Calculated properties

When AlO(OH) (Pnma) is measured, the volume is 7.38 Å³/atom (diffraction). According to r²SCAN, diaspore (aluminum oxyhydroxide) has an atomic volume of 7.4 Å3/atom.

At the r2SCAN+rVV10 level, Hf5Ag3B (P63/mcm) shows an atomic volume of 18.2 Å3/atom.

According to HSE, LiCN (P63mc) has a calculated energy gap of 6.58 eV.

At the r²SCAN level, the (001) facet of tetragonal BaPdZn (P4/nmm, no. 129) shows a WF of 2.09 eV.

At the HSE06 with spin-orbit coupling level, rhombohedral Tl2SnGeI6 (R3, no. 146) shows an energy gap Eg from the HSE06 hybrid functional with spin–orbit interaction of 1.12 eV, a VBM spin splitting (HSE06) of 7 meV, a HSE06 valence-band-edge Rashba constant of 0.45 eV Å, a uniaxial share of the spin texture around the valence band maximum, calculated with HSE06 of 50 %, a HSE06 overall share of valence-band-edge spins along a single axis of 50 % and an energy of the split-off conduction band above the conduction band edge with the HSE06 hybrid functional of 0.346 eV.

At the r²SCAN level, tetragonal NdHg5As2 (P4/nmm, no. 129) (without spin polarization) shows a mass density of 10.82 g/cc and a N(EF) of 0.302 per eV per atom.

At the HSE level, RaTeI (P21/c) shows a calculated smallest direct band-gap energy Eg,dir of 1.87 eV.

According to PET-OMat-S+D3(BJ) (machine-learned potential), a sheet of In2GaSe3 (Cm) (1 layer) has an energy of cleavage of 0.31 J m-2.

At the PET-OMat-S (machine-learned potential) level, rhombohedral Ta2W3 (R-3m, no. 166) shows an atomic volume of 16.9 Å3/atom.

At the r2SCAN+U level, orthorhombic Sr3CoPdO5 (C2221, no. 20) shows a mass density of 5.40 g/cc and a decomposition energy ΔEd (compound minus competing phases) of 110 meV per atom.

At the r²SCAN level, orthorhombic RbLi3BeO3 (Cmcm, no. 63) shows a mass density of 3.25 g/cc, a decomposition energy ΔEd (compound minus competing phases) of 10 meV per atom and a cohesive energy per atom of 4.33 eV atom⁻¹.

According to MS2, TiAu2Al (Fm-3m) has a calculated energy gap of 0.00 eV.

At the r²SCAN level, rhombohedral K2Au3 (R-3m, no. 166) shows a mass density of 8.20 g/cc, a decomposition energy ΔEd (compound minus competing phases) of 53 meV per atom, a cohesive energy per atom of 2.71 eV atom⁻¹ and a N(EF) of 0.24 per eV per atom.

At the the Bethe-Salpeter equation (on r2SCAN's bands) level, Cs2Al[B(OH)4](OH)4 (P4/n) (gap: G0W0) shows a S1 exciton binding energy (BSE) of 0.945 eV, an E(first bright exciton) − E(S1) of 137 meV, an E(first non-dark singlet) − E(S1) of 137 meV and an E(S1) − E(T1) of 163.7 meV.

According to r²SCAN, tetragonal BaRhInSn2 (I4mm, no. 107) has a ⟨σ_abs⟩/V over the 700–1350 nm band for a small sphere in H₂O of 5.3 μm² per μm³ and a ⟨σ_abs⟩/V over the 400–700 nm band for a small sphere in H₂O of 20.7 μm² per μm³.

According to r²SCAN, rhombohedral In3GaP4 (R3m, no. 160) has a unit cell dimension a of 4.096 Å and a cell parameter along the c axis of 40.22 Å.